C44: theory against experiment

NaCl-type YS: experiment: 30 GPa | calculated: DFT (PBEsol) 23.79 GPa; PET-MAD-S 1.6 (machine-learned potential) 21.3 GPa; DFT (PBE) 22.7 GPa; DFT (r2SCAN) 26.4 GPa; AM05 22.3 GPa
Fe3Al (Fm-3m): experiment: 138 GPa (sound velocities); 131 GPa (298 K); 131.7 GPa; 124.8 GPa (DO3) | calculated: PET-OMat-S (machine-learned potential) 124.8 GPa; DFT (PBEsol) 158 GPa; DFT (PBE) 141 GPa; DFT-LDA 166.9 GPa; rev-vdW-DF2 146 GPa
cubic perovskite CsCaF3: experiment: 25.5 GPa | calculated: DFT (r2SCAN) 24.86 GPa; PBE+U 22.78 GPa; DFT (PBEsol) 23.44 GPa; DFT-LDA 25.53 GPa; DFT (PBE) 22.83 GPa
cubic ZrO2 (Fm-3m): experiment: 60 GPa (cubic, single crystal) | calculated: AM05 67.11 GPa; rVV10+U 60.79 GPa; DFT (PBEsol) 66.52 GPa; DFT-LDA 72.3 GPa; optB88-vdW 68.69 GPa
wurtzite CdSe (P63mc): experiment: 13.2 GPa; 13 GPa; 13.15 GPa (single crystal, 298 K); 13.17 GPa (single crystal, 298 K) | calculated: DFT (PBEsol) 12.7 GPa; hybrid DFT (HSE06) 13.99 GPa; DFT (PBE) 12.71 GPa; DFT-LDA 13.27 GPa; PBE0 14.2 GPa
rhombohedral Sb (R-3m): experiment: 39.3 GPa (single crystal, 295 K); 39.5 GPa (α-As type); 39.6 GPa (trigonal, single crystal, 298 K) | calculated: HSE06+D3 61.1 GPa; PBE+D3 46.3 GPa; DFT-LDA 39.55 GPa; DFT (PBEsol) 41.66 GPa; DFT (r2SCAN) 30 GPa
C15 HfV2: experiment: 17 GPa (200 K, sound velocity) | calculated: vdW-DF3-opt2 2.8 GPa; DFT-LDA 7.2 GPa; PBE0 62.3 GPa; DFT (PBEsol) 2.3 GPa; DFT (r2SCAN) 29.1 GPa
alpha-TeO2: experiment: 27 GPa (paratellurite, single crystal); 26.9 GPa (single crystal, resonant ultrasound down to 10 K); 26.5 GPa (tetragonal, single crystal, 298 K) | calculated: PET-OMAD-S (machine-learned potential) 32.41 GPa; DFT (PBE) 31.96 GPa; DFT (PBEsol) 31.35 GPa
beta-HgS (F-43m): experiment: 26.4 GPa (cubic) | calculated: DFT (PBE) 23.99 GPa; CHGNet 0.3.0 (machine-learned potential) 16.69 GPa; DFT-LDA 24.56 GPa; DFT (r2SCAN) 22.27 GPa; PW91 23.81 GPa